First-principles data

Cu2SiSe3 (Cc); HSE06; theoretical bandgap: 1.43 eV
C18H12Br2N2Pd (P-1); HSE06; theoretical bandgap: 2.53 eV
LiBe2AlO4 (I-4); HSE06; theoretical bandgap: 7.78 eV
In2Ga2Se3Te (Cm), -1% biaxial strain in the (100) plane; r²SCAN+rVV10; theoretical bandgap: 1.05 eV
Hf2Sn, slab cut parallel to the (001) plane, ≈14 Å thick, Hf → Nb substitution at the outermost Hf sites; LDA; theoretical bandgap: 0.00 eV
SrPb3Sb2O (Imm2); r²SCAN (remark: doubtful: the gap is so narrow that the bands may be crossed or inverted); theoretical bandgap: 0.13 eV
CsMnS2 (C2/m); r²SCAN+rVV10; theoretical bandgap: 0.40 eV
CsYSn4S10 (P-1); HSE06; theoretical bandgap: 2.33 eV
PS (C2/c), under 3 GPa pressure; DD-RSH-CAM; theoretical bandgap: 2.70 eV
Ag8SeCl6 (R-3); HSE06; theoretical bandgap: 1.40 eV
FeSn4 (I4/mmm); HSE12s; theoretical bandgap: 0.00 eV
NaMnCl4 (C2/c); HSE06; theoretical bandgap: 2.62 eV
Sr3Pa2ZrN6 (C2/m); HSE06; theoretical bandgap: 0.00 eV
Ti2Ru3Bi2 (R3m); PBEsol0; theoretical bandgap: 1.38 eV
MgZn5Se4Te2 (P31m); PBEsol; theoretical bandgap: 1.26 eV
Cu3O2(AsO4) (Cmc21); HSE06; theoretical bandgap: 2.52 eV
zinc-blende CdSe (F-43m); DD-RSH-CAM with spin-orbit coupling; theoretical bandgap: 1.88 eV [measured: band gap = 1.7 eV (zincblende, 300 K)]
B2 PdCu (Pm-3m), -1.5% biaxial strain in the (111) plane, other dimensions held; HISS; theoretical bandgap: 0.00 eV [measured: unstrained PdCu (Pm-3m): band gap = 0 eV (metallic, no gap)]
SiC (P4_2/mnm); DD-RSH-CAM; theoretical bandgap: 3.25 eV [measured: SiC (α, P63mc): band gap = 3.03 eV (0 K, indirect)]
C18H8S6 (P2_1/c); r²SCAN+rVV10; theoretical bandgap: 1.73 eV
TaCr2Mn (F-43m), +1.2% (111) biaxial strain; LDA; theoretical bandgap: 0.00 eV
KZn2BO3Cl2 (R32); PBE0; theoretical bandgap: 6.28 eV [measured: optical gap = 6.42 eV (UV absorption edge)]
ScCu3Al2O6 (P-3m1); HISS; theoretical bandgap: 4.05 eV
Cs2InCl5 (P4/mmm); HSE06; theoretical bandgap: 4.39 eV
In4GaAlAs6 (Cm), +1.6% biaxial strain in the (001) plane; r²SCAN+D3(BJ); theoretical bandgap: 0.21 eV
ordered Ga0.25Al0.75P0.75As0.25 (R3m); HISS+SOC; theoretical bandgap: 2.22 eV
SrMg2Hg6 (Immm); HSE06; theoretical bandgap: 0.00 eV
Ga4Al2Te3S3 (Cm); DD-r²SCANH with spin-orbit coupling; theoretical bandgap: 1.33 eV
ordered Cs0.5K0.5CaBi (P4mm); r²SCAN; theoretical bandgap: 1.39 eV
NaScIn2Br6 (R3); HSE06; theoretical bandgap: 3.53 eV
Li4Th3Si4 (Immm); r²SCAN; theoretical bandgap: 0.00 eV
CaLaAgS2Se (Cmcm); GW (G0W0 from r²SCAN); theoretical bandgap: 2.85 eV